Formula; Space group; Case; experiment; Theory; Bulk modulus [GPa]
ErNi4Cd; No. 216; -; -; r²SCAN; 150
WP; No. 109; -; -; r²SCAN; 256
Mn3IrCu4; R-3m; -; -; r²SCAN; 149
La2Au3Al6; No. 189; -; -; r²SCAN; 92
TaNb4Mo5; P4/mmm; -; -; r²SCAN; 231
Rb2Sb4O11; C2/m; -; -; r²SCAN; 83
Rb2ThF6; No. 189; -; -; r²SCAN; 47
Pb3Hf2TiO9; No. 156; -; -; PBEsol; 140
Nb4Ga3; No. 191; -; -; r²SCAN; 171
ZrTi2Te6; No. 162; -; -; rVV10; 33
TaVFe2Sb2; No. 6; -; -; r²SCAN; 132
SrPdTl; No. 189; -; -; HSE06; 50
SrMgV(PO4)2; No. 2; -; -; r2SCAN+U; 81
chalcopyrite CuBS2; -; -; -; PBEsol; 128
ordered Cs0.5Rb0.5Sc3Hf2N6; No. 10; -; -; PBEsol; 168
Al; No. 194; -; Al (Fm-3m): bulk modulus 70 GPa; r²SCAN; 93
TaCoRhIr; No. 47; -; -; r²SCAN; 265
ZrNbW4; No. 216; -; -; PET-OMAD-S (machine-learned potential); 227
InGeTe2; No. 166; -; -; r2SCAN+rVV10; 53
KInS2; No. 166; -; -; r²SCAN; 50
In7NP6; R3m; -; -; SevenNet-l3i5 (machine-learned potential); 63
Y3MgAg2; No. 123; -; -; r²SCAN; 57
Au2SnAs; No. 166; -; -; r²SCAN; 95
ZrPtSi2; No. 63; -; -; r²SCAN; 169
TiNb2Si3Ge3; C2; -; -; PBEsol; 163
SrMn7O12; Im-3; -; -; r2SCAN+U; 197
zincblende Si0.5Ge0.5; -; at 4.5 GPa; -; LDA; 104
InVO4; No. 30; -; InVO4 (CrVO4-type, Cmcm): bulk modulus 69 GPa; r²SCAN; 145
ordered Cs0.25Li0.75TaSe3; No. 204; -; -; MACE-MPA-0 (machine-learned potential); 47
Ba2CoAuN; P4/mmm; -; -; SOGGA; 71
γ-P3N5; -; -; bulk modulus 116 GPa (powder, synchrotron XRD in a diamond anvil cell to 32.6 GPa); r²SCAN; 146
hercynite (FeAl2O4); -; -; bulk modulus 193.9 GPa (normal spinel, literature compression study); BEEF-vdW; 184